{"compound": "RbB6", "space_group": "Pm-3m", "method": "r²SCAN, harmonic", "upper edge divided by lower edge of the lowest-frequency gap in the r2SCAN phonon spectrum (set to 1 without a gap)": 1.44, "phonon zero-point energy computed with the r2SCAN functional [meV per atom]": 100.7, "phonon entropy at 298 K calculated with r2SCAN [J/(mol K)]": 81.2}
{"compound": "monoclinic Ca6LaZn2", "space_group": "C2/m, monoclinic", "method": "r2SCAN meta-GGA", "energy above the convex hull [meV per atom]": 63, "energy of cohesion [eV per atom]": 2.23, "DOS at EF [per eV per atom]": 0.89, "unenhanced Sommerfeld coefficient γ [mJ/(mol K²)]": 18.90, "ρ [g cm⁻³]": 2.73}
{"compound": "rhombohedral LiRuS3", "space_group": "R-3, rhombohedral", "method": "PBEsol+DMFT", "electronic specific heat coefficient [mJ/(mol K²)]": 6.815}
{"compound": "monoclinic MnPd3Te8", "space_group": "C2/m, monoclinic", "method": "r²SCAN+rVV10", "energy above the convex hull [meV per atom]": 18, "energy of cohesion [eV per atom]": 3.42, "DOS at EF [per eV per atom]": 0.48, "unenhanced Sommerfeld coefficient γ [mJ/(mol K²)]": 13.6, "ρ [g cm⁻³]": 7.74, "formation energy with SOC [eV per atom]": -0.344}
{"compound": "Mo2CoRu", "space_group": "I4/mmm", "method": "r2SCAN meta-GGA", "energy above the convex hull [meV per atom]": 140, "energy of cohesion [eV per atom]": 5.45, "DOS at EF [per eV per atom]": 0.83, "unenhanced Sommerfeld coefficient γ [mJ/(mol K²)]": 7.80, "ρ [g cm⁻³]": 10.62}
{"compound": "orthorhombic potassium plumbate (K2PbO3)", "space_group": "Cmc21, orthorhombic", "method": "r2SCAN meta-GGA", "entropy of lattice vibrations at 50 K [J/(mol K)]": 22.2, "entropy of lattice vibrations at 100 K [J/(mol K)]": 63.0, "entropy of lattice vibrations at 200 K [J/(mol K)]": 130.8, "entropy of lattice vibrations at 298 K [J/(mol K)]": 180.0, "entropy of lattice vibrations at 600 K [J/(mol K)]": 277.2, "entropy of lattice vibrations at 1000 K [J/(mol K)]": 352.2}
{"compound": "LaRhAl4Si2", "space_group": "P4/mmm", "method": "PBEsol+DMFT", "electronic specific heat coefficient [mJ/(mol K²)]": 4.808}
{"compound": "hexagonal Ni2ZrGe", "space_group": "P63/mmc, hexagonal", "method": "r2SCAN meta-GGA", "energy above the convex hull [meV per atom]": 32, "energy of cohesion [eV per atom]": 5.36, "DOS at EF [per eV per atom]": 0.64, "unenhanced Sommerfeld coefficient γ [mJ/(mol K²)]": 6.08, "ρ [g cm⁻³]": 8.20}
{"compound": "orthorhombic Tb3ReO7", "space_group": "Amm2, orthorhombic", "method": "r2SCAN meta-GGA", "heat capacity at constant volume (50 K) [J/(mol K)]": 44, "heat capacity at constant volume (100 K) [J/(mol K)]": 101, "heat capacity at constant volume (200 K) [J/(mol K)]": 178, "heat capacity at constant volume (298 K) [J/(mol K)]": 218, "heat capacity at constant volume (600 K) [J/(mol K)]": 257, "heat capacity at constant volume (1000 K) [J/(mol K)]": 267}
{"compound": "tetragonal dichromium boride (Cr2B)", "space_group": "I4/mcm, tetragonal", "experiment": "Cr2B (Fddd): Sommerfeld coefficient = 11.1 mJ/(mol K²) (from 2 to 10 K, from the heat capacity, on a polycrystal)", "method": "PBEsol+DMFT", "electronic specific heat coefficient [mJ/(mol K²)]": 7.869}
{"compound": "orthorhombic PdCuAsSeS", "space_group": "Cmc21, orthorhombic", "method": "PBEsol+DMFT", "electronic specific heat coefficient [mJ/(mol K²)]": 5.285}
{"compound": "Sr2Pd4Bi3As", "space_group": "P-4m2", "method": "r2SCAN meta-GGA", "energy above the convex hull [meV per atom]": 56, "energy of cohesion [eV per atom]": 3.62, "DOS at EF [per eV per atom]": 0.46, "unenhanced Sommerfeld coefficient γ [mJ/(mol K²)]": 10.9, "ρ [g cm⁻³]": 8.92, "formation energy with SOC [eV per atom]": -0.612}
{"compound": "tetragonal Hf8Pd3In", "space_group": "P4/mmm, tetragonal", "method": "r2SCAN meta-GGA", "energy above the convex hull [meV per atom]": 0.0, "energy of cohesion [eV per atom]": 5.91, "DOS at EF [per eV per atom]": 0.66, "unenhanced Sommerfeld coefficient γ [mJ/(mol K²)]": 18.8, "ρ [g cm⁻³]": 12.89, "formation energy with SOC [eV per atom]": -0.443}
{"compound": "VCrW", "space_group": "I4mm", "method": "PBEsol+DMFT", "electronic specific heat coefficient [mJ/(mol K²)]": 3.459}
{"compound": "trigonal Ta2NbSe4S2", "space_group": "P3m1, trigonal", "method": "r²SCAN+rVV10", "energy above the convex hull [meV per atom]": 37, "energy of cohesion [eV per atom]": 5.51, "DOS at EF [per eV per atom]": 0.46, "unenhanced Sommerfeld coefficient γ [mJ/(mol K²)]": 9.81, "ρ [g cm⁻³]": 6.98, "formation energy with SOC [eV per atom]": -1.017}
{"compound": "Pt2CoNiAl4", "space_group": "P4mm", "method": "PBEsol+DMFT", "electronic specific heat coefficient [mJ/(mol K²)]": 9.536}
{"compound": "tetragonal ordered Ba1.5Sr0.5CaTcO6", "space_group": "P-4, tetragonal", "method": "PBEsol+DMFT", "electronic specific heat coefficient [mJ/(mol K²)]": 26.96}
{"compound": "SrBiO2Br", "space_group": "Cmcm", "method": "r2SCAN meta-GGA", "entropy of lattice vibrations at 50 K [J/(mol K)]": 25.0, "entropy of lattice vibrations at 100 K [J/(mol K)]": 63.0, "entropy of lattice vibrations at 200 K [J/(mol K)]": 121.0, "entropy of lattice vibrations at 298 K [J/(mol K)]": 162.5, "entropy of lattice vibrations at 600 K [J/(mol K)]": 243.5, "entropy of lattice vibrations at 1000 K [J/(mol K)]": 306.0}
{"compound": "trigonal Cd3PCl3", "space_group": "P-3m1, trigonal", "method": "r²SCAN+rVV10", "heat capacity at constant volume (50 K) [J/(mol K)]": 74.2, "heat capacity at constant volume (100 K) [J/(mol K)]": 121.1, "heat capacity at constant volume (200 K) [J/(mol K)]": 154.7, "heat capacity at constant volume (298 K) [J/(mol K)]": 164.5, "heat capacity at constant volume (600 K) [J/(mol K)]": 172.2, "heat capacity at constant volume (1000 K) [J/(mol K)]": 173.6}
{"compound": "Au3Ge", "space_group": "I4/mmm", "method": "r2SCAN meta-GGA", "energy above the convex hull [meV per atom]": 137, "energy of cohesion [eV per atom]": 3.40, "DOS at EF [per eV per atom]": 0.25, "unenhanced Sommerfeld coefficient γ [mJ/(mol K²)]": 2.32, "ρ [g cm⁻³]": 15.55, "formation energy with SOC [eV per atom]": 0.140}
{"compound": "rhombohedral Co3In4", "space_group": "R-3m, rhombohedral", "method": "r2SCAN meta-GGA", "energy above the convex hull [meV per atom]": 146, "energy of cohesion [eV per atom]": 3.26, "DOS at EF [per eV per atom]": 0.59, "unenhanced Sommerfeld coefficient γ [mJ/(mol K²)]": 9.73, "ρ [g cm⁻³]": 8.82}
{"compound": "tetragonal CaPd2Si2", "space_group": "I4/mmm, tetragonal", "method": "r2SCAN meta-GGA", "entropy of lattice vibrations at 50 K [J/(mol K)]": 12.5, "entropy of lattice vibrations at 100 K [J/(mol K)]": 46.5, "entropy of lattice vibrations at 200 K [J/(mol K)]": 107.5, "entropy of lattice vibrations at 298 K [J/(mol K)]": 151.5, "entropy of lattice vibrations at 600 K [J/(mol K)]": 234.5, "entropy of lattice vibrations at 1000 K [J/(mol K)]": 297.5}
{"compound": "hexagonal ZrVPt4Ga2", "space_group": "P-6m2, hexagonal", "system": "1:1 superlattice", "method": "PBEsol+DMFT", "electronic specific heat coefficient [mJ/(mol K²)]": 9.304}
{"compound": "amorphous B68Na17P15 oxide", "method": "r²SCAN+rVV10", "remark": "a learned potential made the glass", "lattice vibrational entropy at 300 K [k_B per atom]": 1.67, "zero-point energy [meV per atom]": 118}
{"compound": "tetragonal ordered Zr0.5Hf0.5O2", "space_group": "I41/a, tetragonal", "method": "PET-OMAD-S (machine-learned potential)", "orientation-averaged linear thermal expansion coefficient αL(300 K) [10⁻⁶/K]": 10.50, "linear thermal expansion coefficient perpendicular to the c axis at 300 K [10⁻⁶/K]": 8.366, "linear thermal expansion coefficient parallel to the c axis at 300 K [10⁻⁶/K]": 14.77, "thermodynamic Grüneisen parameter γth at 300 K": 1.923, "Cp at 300 K [J/(mol K)]": 58.41, "S_298.15 [J/(mol K)]": 58.74}
{"compound": "trigonal BaIrRhO6", "space_group": "P312, trigonal", "system": "+1% [0001] uniaxial strain", "method": "PBEsol+DMFT", "electronic specific heat coefficient [mJ/(mol K²)]": 8.127}
{"compound": "tetragonal LaPtAuIn2", "space_group": "P4/nmm, tetragonal", "method": "r2SCAN meta-GGA", "energy above the convex hull [meV per atom]": 41, "energy of cohesion [eV per atom]": 4.36, "DOS at EF [per eV per atom]": 0.55, "unenhanced Sommerfeld coefficient γ [mJ/(mol K²)]": 6.45, "ρ [g cm⁻³]": 10.76, "formation energy with SOC [eV per atom]": -0.794}
{"compound": "cubic NiIn2", "space_group": "Fm-3m, cubic", "system": "ε_biax = +2% in the (001) plane, all other strains zero", "method": "PBEsol+DMFT", "electronic specific heat coefficient [mJ/(mol K²)]": 3.738}
{"compound": "cubic La3Ni4Ga4", "space_group": "I-43m, cubic", "method": "r2SCAN meta-GGA", "energy above the convex hull [meV per atom]": 23, "energy of cohesion [eV per atom]": 4.37, "DOS at EF [per eV per atom]": 0.57, "unenhanced Sommerfeld coefficient γ [mJ/(mol K²)]": 14.6, "ρ [g cm⁻³]": 7.41}
{"compound": "Sr6Ca2La", "space_group": "P-1", "method": "r2SCAN meta-GGA", "energy above the convex hull [meV per atom]": 37, "energy of cohesion [eV per atom]": 2.07, "DOS at EF [per eV per atom]": 0.80, "unenhanced Sommerfeld coefficient γ [mJ/(mol K²)]": 16.92, "ρ [g cm⁻³]": 2.70}
{"compound": "In2SbSe2", "space_group": "P-3m1", "method": "r²SCAN+rVV10, harmonic", "upper edge divided by lower edge of the lowest-frequency gap in the r2SCAN phonon spectrum (set to 1 without a gap)": 1.25, "phonon zero-point energy computed with the r2SCAN functional [meV per atom]": 23.2, "phonon entropy at 298 K calculated with r2SCAN [J/(mol K)]": 215.0}
{"compound": "trigonal Sc4CBi2N", "space_group": "P-3m1, trigonal", "method": "r2SCAN meta-GGA", "energy above the convex hull [meV per atom]": 117, "energy of cohesion [eV per atom]": 5.16, "DOS at EF [per eV per atom]": 0.46, "unenhanced Sommerfeld coefficient γ [mJ/(mol K²)]": 8.72, "ρ [g cm⁻³]": 7.09, "formation energy with SOC [eV per atom]": -1.015}